First-principles data

In experiments on unstrained HfS2 (P-3m1), the band gap is 1.9 eV. With QSGW, we obtain for 1T-HfS2 (P-3m1) (+1.5% biaxial strain in the (0001) plane, other dimensions held) a calculated bandgap energy of 2.4 eV. Calculations on IrNb2Zn (P4/mmm) with N12 yield a ρλ figure of merit for basal-plane transport of 6.213 10⁻¹⁶ Ω m² and a ρ0 × λ (∥ c) of 15.78 10⁻¹⁶ Ω m². With HISS+SOC, we obtain for AlRe4W (F-43m) an average volume per atom of 16 Å³ per atom. In experiments on GaSe (P63/mmc), the band gap is 2.0 eV. With HSE06+D3, we obtain for beta-GaSe (P6_3/mmc) a calculated bandgap energy of 2.0 eV. Calculations on CaCsCuSe2 (Cmme) with LDA yield a calculated smallest direct gap of 2.003 eV. Calculations on the NiAl (110)/Ta-terminated TaB2 (0001) (aluminium diboride type) interface with r2SCAN+rVV10 yield an interfacial cleavage energy of 4.44 J m-2, a metal–substrate work of adhesion Wa (not exceeding 2σ_metal) of 4.00 J m-2, an equilibrium wetting angle θeq of 0 degrees and an interfacial separation of 2.11 Å. With r²SCAN, we obtain for RbNiMnS3 (P21/m) a Ni 3d contribution to N(EF) in states per eV per Ni atom of 0.55, a Mn 3d contribution to N(EF) in states per eV per Mn atom of 0.066 and a S 3p contribution to N(EF) in states per eV per S atom of 0.20. Calculations on LiNbO3-type ZnTiO3 (R3c) (+3% biaxial strain in the (0001) plane, other dimensions held) with r²SCAN yield an avg. NN distance rNN of 1.910 Å, a minimum distance from Ti to its nearest neighbors of 1.870 Å and a longest Ti bond length in the first coordination shell of 1.870 Å. Calculations on Ca3Pd2Zn4 (C2/m) with r²SCAN yield an imaginary dielectric function ε2 (interband only) at 3 eV of 5.7 and an imaginary dielectric function ε2 (interband only) at 5 eV of 3.6. Calculations on SrPd2Ge2 (I4/mmm) with r²SCAN yield a calculated density of 7.44 g cm⁻³, a formation energy ΔEcp relative to the most competing phases of -30 meV/atom, a cohesive energy of the solid of 4.28 eV/atom and a total density of states (TDOS) at EF of 0.53 per eV per atom. With r2SCAN+U shifted to the HSE06 gap, we obtain for Ca2NiO6Pa (C2/m) a refractive index at 589 nm nearly normal to the bc plane of 2.15, a refractive index at 589 nm for light polarized along b of 2.40 and a refractive index at 589 nm at 7° to the c axis of 2.44. Calculations on C9H11AlO2Se (P-1) with r2SCAN+rVV10 yield an E_above_hull of 284 meV/atom, a cohesive energy of the solid of 4.74 eV/atom and a calculated density of 1.68 g cm⁻³. With r²SCAN, we obtain for FGaO (P4_12_12) an absolute value of the nuclear quadrupole coupling constant of oxygen of 6.67 MHz, a maximum oxygen nuclear quadrupole resonance (NQR) frequency of 1.99 MHz, a zz component of the F electric-field-gradient tensor in its principal axis system of -8.02 ×10²¹ V/m² and a (Vxx − Vyy)/Vzz at the F site of 0.56. With r²SCAN, we obtain for CuNb2Ti (P4mm) a modulus of rigidity of 47.3 GPa, a Young's modulus of elasticity of 128 GPa, a Poisson's ratio ν of 0.36, a calculated density of 7.63 g cm⁻³, a B of 150 GPa and a universal elastic anisotropy (AU) of 0.19. With r2SCAN with HSE06 band edges, we obtain for a Cl dopant on an O site in Na2O7P2Pd (C2/c) (8f site at (0.19, 0.48, 0.39)) (remark: further charges may be stable) a transition level ε(+1/0) measured from the VBM of 2.16 eV and a transition level ε(+1/0) measured down from the CBM of 1.54 eV. Calculations on BaSi2Y3 (P-1) with r²SCAN yield a magnetic moment of 0.0 μ_B/atom. Calculations on AlGa2Hf3NiRh2 (Amm2) with r²SCAN yield a volume-specific absorption cross-section σ_abs/V of a small sphere in H₂O (400–700 nm) of 11 μm²/μm³ and a volume-specific absorption cross-section σ_abs/V of a small sphere in H₂O (700–1350 nm) of 4.2 μm²/μm³. Calculations on a Mn dopant on a Rh site in IrPtRh2 (P4/mmm) (sublattice concentration 1/16) with r2SCAN-L (remark: doubtful: it includes the strain energy of another functional's geometry) yield a substitution energy of -0.8 eV. With r²SCAN, we obtain for TiC deposited on AlGaAs2 (110) an areal energy density of the interface of 0.42 J m-2. With r²SCAN, we obtain for CsCl-type PdSc a calculated density of 7.03 g cm⁻³, a formation energy ΔEcp relative to the most competing phases of -66 meV/atom, a cohesive energy of the solid of 4.97 eV/atom and a total density of states (TDOS) at EF of 0.60 per eV per atom. With r²SCAN, we obtain for In5Ga7 (P1) a modulus of rigidity of 14.3 GPa, a Young's modulus of elasticity of 38.8 GPa, a Poisson's ratio ν of 0.36, a calculated density of 6.64 g cm⁻³, a B of 44.4 GPa and a universal elastic anisotropy (AU) of 1.7. With r2SCAN+rVV10, we obtain for a (001)-oriented surface of Ag2Ga2SeTe3 (C2) (outermost layer Ag, subsurface Te, from the bulk band edges) a surface ionisation energy of 5.1 eV. With r2SCAN+U, we obtain for RaNiCm2O5 (Immm) a 2p orbital population per O atom (occupied states) of 5.0 and an oxygen 2p band centre (filled states only, valence band top at zero) of -2.56 eV. Calculations on AlCa2Pt4Zn3 (P-4m2) with r²SCAN yield an imaginary dielectric function ε2 (interband only) at 3 eV of 8.3 and an imaginary dielectric function ε2 (interband only) at 5 eV of 4.6.